{"compound": "tetragonal Ni4Pd6Te (nickel palladium telluride)", "space_group": "P4/mmm, No. 123", "method": "r2SCAN meta-GGA", "remark": "the magnetic order is undecided", "maximum local magnetic moment [Bohr magnetons]": 1.00, "magnetic polarization J [T]": 0.31, "abs((N_↑ − N_↓)/(N_↑ + N_↓)) at EF [%]": 66, "energy of the lowest non-ferromagnetic order relative to the ferromagnetic state [meV per magnetic atom]": 0.2}
{"compound": "triclinic Ni8Cr2O11 (nickel chromium oxide)", "space_group": "P-1, No. 2", "method": "r2SCAN+U", "maximum local magnetic moment [Bohr magnetons]": 2.47, "magnetic polarization J [T]": 0.00, "energy of the lowest non-ferromagnetic order relative to the ferromagnetic state [meV per magnetic atom]": -63}
{"compound": "monoclinic Ba6IrO2 (barium iridium oxide)", "space_group": "C2/c, No. 15", "method": "r2SCAN meta-GGA", "maximum local magnetic moment [Bohr magnetons]": 0.02, "magnetic polarization J [T]": 0.02, "abs((N_↑ − N_↓)/(N_↑ + N_↓)) at EF [%]": 9}
{"compound": "monoclinic Ba2MnF7 (barium manganese fluoride)", "space_group": "C2/c, No. 15", "method": "r2SCAN+U", "maximum local magnetic moment [Bohr magnetons]": 3.27, "magnetic polarization J [T]": 0.00, "energy of the lowest non-ferromagnetic order relative to the ferromagnetic state [meV per magnetic atom]": -19}
{"compound": "tetragonal Fe-Be compound FeBe", "space_group": "P4/mmm, No. 123", "method": "r2SCAN meta-GGA", "maximum local magnetic moment [Bohr magnetons]": 2.38, "abs((N_↑ − N_↓)/(N_↑ + N_↓)) at EF [%]": 48, "energy of the lowest non-ferromagnetic order relative to the ferromagnetic state [meV per magnetic atom]": 58}
{"compound": "trigonal Y2In3N5 (yttrium indium nitride)", "space_group": "P3m1, No. 156", "method": "r2SCAN meta-GGA", "maximum local magnetic moment [Bohr magnetons]": 0.24, "magnetic polarization J [T]": 0.01, "abs((N_↑ − N_↓)/(N_↑ + N_↓)) at EF [%]": 61, "energy of the lowest non-ferromagnetic order relative to the ferromagnetic state [meV per magnetic atom]": 5}
{"compound": "Mg10MnBi6Te2", "space_group": "P3m1", "method": "r2SCAN+rVV10", "maximum local magnetic moment [Bohr magnetons]": 4.37, "energy of the lowest non-ferromagnetic order relative to the ferromagnetic state [meV per magnetic atom]": -67}
{"compound": "orthorhombic Rb2PdCr2Se4 (rubidium palladium chromium selenide)", "space_group": "Fmmm, No. 69", "method": "r2SCAN+rVV10", "maximum local magnetic moment [Bohr magnetons]": 3.31, "magnetic polarization J [T]": 0.00, "energy of the lowest non-ferromagnetic order relative to the ferromagnetic state [meV per magnetic atom]": -96}
{"compound": "orthorhombic La4SiO2", "space_group": "Cmcm, No. 63", "method": "r2SCAN meta-GGA", "remark": "the magnetic order is undecided", "maximum local magnetic moment [Bohr magnetons]": 0.10, "magnetic polarization J [T]": 0.00, "abs((N_↑ − N_↓)/(N_↑ + N_↓)) at EF [%]": 0.00}
{"compound": "monoclinic AlFe4GeO8", "space_group": "P21, No. 4", "method": "r2SCAN meta-GGA", "maximum local magnetic moment [Bohr magnetons]": 3.62, "magnetic polarization J [T]": 1.38, "energy of the lowest non-ferromagnetic order relative to the ferromagnetic state [meV per magnetic atom]": 9.6}
{"compound": "triclinic Y3NiHfN5 (yttrium nickel hafnium nitride)", "space_group": "P-1, No. 2", "method": "r2SCAN meta-GGA", "remark": "the magnetic order is undecided", "maximum local magnetic moment [Bohr magnetons]": 0.11, "magnetic polarization J [T]": 0.01, "abs((N_↑ − N_↓)/(N_↑ + N_↓)) at EF [%]": 40, "energy of the lowest non-ferromagnetic order relative to the ferromagnetic state [meV per magnetic atom]": 3}
{"compound": "hexagonal VTc6Ge (vanadium technetium germanide)", "space_group": "P-6m2, No. 187", "method": "r2SCAN meta-GGA", "remark": "the magnetic order is undecided", "maximum local magnetic moment [Bohr magnetons]": 0.29, "magnetic polarization J [T]": 0.04, "abs((N_↑ − N_↓)/(N_↑ + N_↓)) at EF [%]": 1, "energy of the lowest non-ferromagnetic order relative to the ferromagnetic state [meV per magnetic atom]": -3}
{"compound": "Mg3OsO6", "space_group": "Ia-3", "method": "r2SCAN meta-GGA", "maximum local magnetic moment [Bohr magnetons]": 0.97, "magnetic polarization J [T]": 0.22, "abs((N_↑ − N_↓)/(N_↑ + N_↓)) at EF [%]": 100, "energy of the lowest non-ferromagnetic order relative to the ferromagnetic state [meV per magnetic atom]": 37.2}
{"compound": "Fe6Zn", "space_group": "P4/nmm", "method": "r2SCAN meta-GGA", "maximum local magnetic moment [Bohr magnetons]": 2.82, "magnetic polarization J [T]": 0.00, "abs((N_↑ − N_↓)/(N_↑ + N_↓)) at EF [%]": 0.00, "energy of the lowest non-ferromagnetic order relative to the ferromagnetic state [meV per magnetic atom]": -13}
{"compound": "triclinic CuTiF6 (copper titanium fluoride)", "space_group": "P-1, No. 2", "method": "r2SCAN+U+rVV10", "maximum local magnetic moment [Bohr magnetons]": 0.83, "magnetic polarization J [T]": 0.00, "energy of the lowest non-ferromagnetic order relative to the ferromagnetic state [meV per magnetic atom]": -1}
{"compound": "tetragonal Sr3Ti2VN6 (strontium titanium vanadium nitride)", "space_group": "P4/nmm, No. 129", "method": "r2SCAN meta-GGA", "maximum local magnetic moment [Bohr magnetons]": 0.61, "magnetic polarization J [T]": 0.00, "abs((N_↑ − N_↓)/(N_↑ + N_↓)) at EF [%]": 0.00, "energy of the lowest non-ferromagnetic order relative to the ferromagnetic state [meV per magnetic atom]": -17}
{"compound": "monoclinic Zn7Cd8TcSi16P32", "space_group": "C2, No. 5", "method": "r2SCAN meta-GGA", "maximum local magnetic moment [Bohr magnetons]": 0.42, "magnetic polarization J [T]": 0.00, "energy of the lowest non-ferromagnetic order relative to the ferromagnetic state [meV per magnetic atom]": -3}
{"compound": "Sc4CoPt", "space_group": "I422", "method": "r2SCAN meta-GGA", "maximum local magnetic moment [Bohr magnetons]": 1.03, "magnetic polarization J [T]": 0.15, "abs((N_↑ − N_↓)/(N_↑ + N_↓)) at EF [%]": 25, "energy of the lowest non-ferromagnetic order relative to the ferromagnetic state [meV per magnetic atom]": 12}
{"compound": "hexagonal PoO2", "space_group": "P63/mmc, No. 194", "method": "r2SCAN meta-GGA", "remark": "the magnetic order is undecided", "maximum local magnetic moment [Bohr magnetons]": 0.04, "magnetic polarization J [T]": 0.02, "abs((N_↑ − N_↓)/(N_↑ + N_↓)) at EF [%]": 82}
{"compound": "tetragonal SrMnGe (strontium manganese germanide)", "space_group": "P4/nmm, No. 129", "observed": "ordered moment = 3.29 μB (for Mn, at a low temperature, by neutron diffraction)", "method": "r2SCAN meta-GGA", "maximum local magnetic moment [Bohr magnetons]": 4.03, "magnetic polarization J [T]": 0.00, "energy of the lowest non-ferromagnetic order relative to the ferromagnetic state [meV per magnetic atom]": -279}
{"compound": "Fe3TiO6", "space_group": "Cm", "method": "r2SCAN+U", "remark": "the magnetic order is undecided", "maximum local magnetic moment [Bohr magnetons]": 3.79, "magnetic polarization J [T]": 0.07, "energy of the lowest non-ferromagnetic order relative to the ferromagnetic state [meV per magnetic atom]": -184}
{"compound": "rhombohedral FeV3P6O24", "space_group": "R3, No. 146", "method": "r2SCAN+U", "remark": "the magnetic order is undecided", "maximum local magnetic moment [Bohr magnetons]": 4.09, "magnetic polarization J [T]": 0.14, "energy of the lowest non-ferromagnetic order relative to the ferromagnetic state [meV per magnetic atom]": 0.0}
{"compound": "monoclinic Fe", "space_group": "P2/m, No. 10", "observed": "Fe (bcc, Im-3m): saturation magnetisation = 2.14 T (0 K); Fe (fcc, Fm-3m): ordered moment = 0.7 μB (for Fe, metastable fcc phase)", "method": "r2SCAN meta-GGA", "maximum local magnetic moment [Bohr magnetons]": 2.94, "magnetic polarization J [T]": 2.61, "abs((N_↑ − N_↓)/(N_↑ + N_↓)) at EF [%]": 61, "energy of the lowest non-ferromagnetic order relative to the ferromagnetic state [meV per magnetic atom]": 26}
{"compound": "rhombohedral Fe4V3O12 (iron vanadium oxide)", "space_group": "R-3, No. 148", "method": "r2SCAN+U", "maximum local magnetic moment [Bohr magnetons]": 3.87, "magnetic polarization J [T]": 0.00, "energy of the lowest non-ferromagnetic order relative to the ferromagnetic state [meV per magnetic atom]": -66.3}
{"compound": "orthorhombic CoTe2", "space_group": "Pnnm", "method": "r2SCAN+D4", "maximum local magnetic moment [Bohr magnetons]": 1.15, "magnetic polarization J [T]": 0.18, "abs((N_↑ − N_↓)/(N_↑ + N_↓)) at EF [%]": 100, "energy of the lowest non-ferromagnetic order relative to the ferromagnetic state [meV per magnetic atom]": 86}